| compound | conventional cell volume [Å³], experimental |
|---|---|
| SiNi2O4 (Pnma, 28 atoms per cell, 298 K, diffraction) | 282.7 |
| C30H30CoF6N6O2 (P-1, Z = 1, 293 K, diffraction) | 783.1 |
| HoZn2 (Imma, 12 atoms per cell, diffraction) | 239.8 |
| Na6FeS4 (P63mc, Z = 2) | 479.4 |